According to r²SCAN+U, monoclinic NiMnO(PO4) [No. 15] (remark: the magnetic order is undecided) has a largest site-resolved magnetic moment of 3.41 Bohr magnetons, a spontaneous magnetization of 0.27 T and an E(lowest non-FM order) − E(FM) of -7 meV per magnetic atom.
At the r²SCAN+rVV10, averaged at 300 K level, monoclinic Ca3MgSi2 [No. 11] shows an average effective mass of holes of 0.44 m0.
At the DFT-PBE level, tetragonal NbVF6 [No. 87] shows a ρ of 3.28 g/cm^3, a decomposition energy (negative if stable) of 44 meV atom⁻¹ and a crystal binding energy relative to isolated atoms of 5.24 eV atom⁻¹.
At the DFT-PBE level, cubic KHf4S8 [No. 216] shows a calculated band gap of 0.0 eV.
According to a learned potential, quasi-harmonic to first order, on a structure that the potential relaxed and DFT didn't, hexagonal ScPdSn [No. 190] has a direction-averaged linear CTE at 300 K (MLIP) of 11.3 10⁻⁶/K, a mean αL (ML potential, 300–1000 K) of 11.7 10⁻⁶/K, a Grüneisen parameter γ at 300 K (MLIP) of 1.87, a (∂P/∂T)_V at 300 K from a machine-learned interatomic potential of 3.88 MPa/K, an axial thermal expansivity along a at T = 300 K using a machine-learned force field of 13.7 10⁻⁶/K and an αb (300 K, MLIP) of 13.7 10⁻⁶/K.
According to DFT-PBEsol, cubic LaIn3 [No. 221] (remark: doubtful) has a mean magnitude of the group velocity on the Fermi surface of 6.764 10⁵ m/s.
According to DFT-r2SCAN, monoclinic LiAlSi2O6 [No. 4] has a volume of 13 Å³ per atom. Experimentally, LiAlSi2O6 (C2/c) has a volume of 9.71 Å³/atom (54 K, diffraction).
According to PBEsol0, rock-salt PbTe ((001) plane strained biaxially by +0.5%) has a calculated smallest valence-to-conduction band gap at the same k-point of 1.545 eV. Experimentally, unstrained PbTe (rocksalt, Fm-3m) has a smallest direct gap of 0.32 eV (300 K, direct).
According to PBE+D3(BJ), tetragonal ordered Cd0.5Hg0.5S [No. 115] (under +6.75% shear between [110] and [001]) has an E(ε) − E(0) of 8.258 meV atom⁻¹ and a shearing stress (τ) of 1.533 GPa.
At the a learned potential, on a structure that the potential relaxed and DFT didn't level, monoclinic CsGeSe3 [No. 15] shows a MLIP-relaxed volume (no DFT relaxation) of 34.84 Å³ per atom, a ΔEf with both energy and relaxation from an ML potential instead of DFT of -0.724 eV atom⁻¹ and a MLIP energy above competing phases (MLIP-relaxed structure, no DFT relaxation) of 49 meV atom⁻¹. Measurements on CsGeSe3 (Pna21) find a volume of 34.02 Å³/atom (293 K, diffraction).
According to DFT-PBEsol, RuRhNiAl3 [P4mm] has a ρ of 7.479 g/cm^3, a mean NN distance of 2.528 Å, a lattice parameter a of 2.973 Å, a cell parameter along the c axis of 8.631 Å and an average distance from the Rh site to its 14 nearest neighbors of 2.739 Å.
At the GW (G₀W₀@PBE) level, rock-salt NaF (under an applied pressure of 4.5 GPa) shows a calculated smallest valence-to-conduction band gap at the same k-point of 11.22 eV. Measurements on NaF (Fm-3m) at ambient pressure find a band gap of 11.5 eV.
At the DFT-r2SCAN level, a (011)-oriented orthorhombic Pt2Ge surface [No. 62] shows a surface energy γ of 1.3 J m-2.
At the r²SCAN+U level, BeFe2O4 [Pnma] shows an E_form of -2.1 eV atom⁻¹.
According to r²SCAN+rVV10, hexagonal MoCl3 [No. 189] has an E_form of -1.3 eV atom⁻¹. In experiments on MoCl3 (phase not stated), the formation enthalpy is -92.5 kcal/mol, or -1 eV/atom (298 K).
At the HSE06+D3 level, Nb6Mo3O18(SeO3)4(SeO4)2 [C2] shows a calculated direct band gap of 4.08 eV, a ρ of 4.31 g/cm^3 and a decomposition energy (negative if stable) of 50 meV atom⁻¹.
At the r²SCAN Berry phase and orbital centroids level, hBN with C on B(0,0) B(1,0) B(1,1) N(0,0) N(1,0) N(2,1) at (0, +1.4)% strain shows a change in permanent dipole moment Δμ of 15.6 D.
According to DFT-r2SCAN, monoclinic CsPb4LaF12 [No. 12] has a ρ of 6.74 g/cm^3, a decomposition energy (negative if stable) of 20 meV atom⁻¹ and a crystal binding energy relative to isolated atoms of 4.48 eV atom⁻¹.
At the r²SCAN+U level, rhombohedral KMnVO4 [No. 161] shows a calculated direct band gap of 3.05 eV.
At the PBEsol, from the Fermi surface level, orthorhombic Ta5Mo2B4C4 [No. 71] shows a mean plasma frequency of 4.37 eV.
According to DFT-r2SCAN, tetragonal MnIrGa [No. 119] has a largest site-resolved magnetic moment of 3.75 Bohr magnetons, a spontaneous magnetization of 0.00 T, an abs(P(EF)) of 0.0 % and an E(lowest non-FM order) − E(FM) of -283 meV per magnetic atom.
According to isotropic Eliashberg theory in PBEsol, La3AlCl3 [Pm-3m] has a superconducting transition temperature from isotropic Eliashberg theory of 0.0 K.
At the DFT-r2SCAN level, tetragonal Ta2NiH2 [No. 108] shows a lowest optic-mode frequency ω_opt,min of 80 cm⁻¹, a highest Γ-point phonon frequency without LO–TO splitting of 1369 cm⁻¹ and a frequency of H vibrating in phase with its periodic images of 1214 cm⁻¹.
At the DFT-r2SCAN level, hexagonal Na3Sb [P63/mmc] shows a ρ of 2.72 g/cm^3, a decomposition energy (negative if stable) of -88 meV atom⁻¹ and a crystal binding energy relative to isolated atoms of 2.02 eV atom⁻¹. In the lab, Na3Sb (P63/mmc) shows a density of 2.67 g/cm³ (hexagonal, calculated density).
At the optB88-vdW level, BaF2 [Fm-3m] (on the lattice of PbF2) shows a calculated band gap of 7.1 eV. Measurements on unstrained BaF2 (Fm-3m) find a band gap of 10.59 eV.
According to DFT-r2SCAN, cubic Lu2NiZn [No. 225] has a net magnetization of 0.0 μB/atom.
According to DFT-PBEsol, kotulskite (PdTe) [No. 194] (-2.4% strain applied along the [0001] axis) has an in-plane ρλ product of 11.31 10⁻¹⁶ Ω m², a ρ0λ along c of 6.820 10⁻¹⁶ Ω m², an E(ε) − E(0) of 4.864 meV atom⁻¹ and a uniaxial stress σ (positive in tension) of -3.096 GPa.
At the DFT (LDA) level, hexagonal ZrS [No. 187] (fixed TiS cell) shows a min. optical phonon freq. at Γ (imag. as negative) of 442.6 cm⁻¹.
At the DFT-r2SCAN level, monoclinic SrLaFe2N3 [No. 5] shows a DOS effective mass of electrons mde of 7.29 m0, a m*e along the lightest axis of 3.99 m0, a maximum directional electron effective mass of 6.34 m0, an interband spacing to the next-higher band at the electron band edge of 0.34 eV, a DOS effective mass md* for holes of 3.52 m0 and a smallest principal effective mass of holes of 0.68 m0.
At the DFT-r2SCAN level, tetragonal TiAl3C [No. 123] shows an E_form of -0.2 eV atom⁻¹.
At the r²SCAN+rVV10 level, tetragonal BaMn2P2 [No. 139] shows a ρ of 4.91 g/cm^3, a decomposition energy (negative if stable) of -209 meV atom⁻¹ and a crystal binding energy relative to isolated atoms of 4.31 eV atom⁻¹.
At the PBEsol+DMFT at 600 K level, cubic LiMgMn6O8 [No. 225] (double counting: following, kelvin: 600) shows a share of the density of states projected onto magnetic ions at the poorer gap edge in dynamical mean-field theory (0 if there is no gap or a wide band sets it) of 0.0 % and an average long-lived magnetic moment of the Mn atoms from DMFT of 4.7 Bohr magnetons.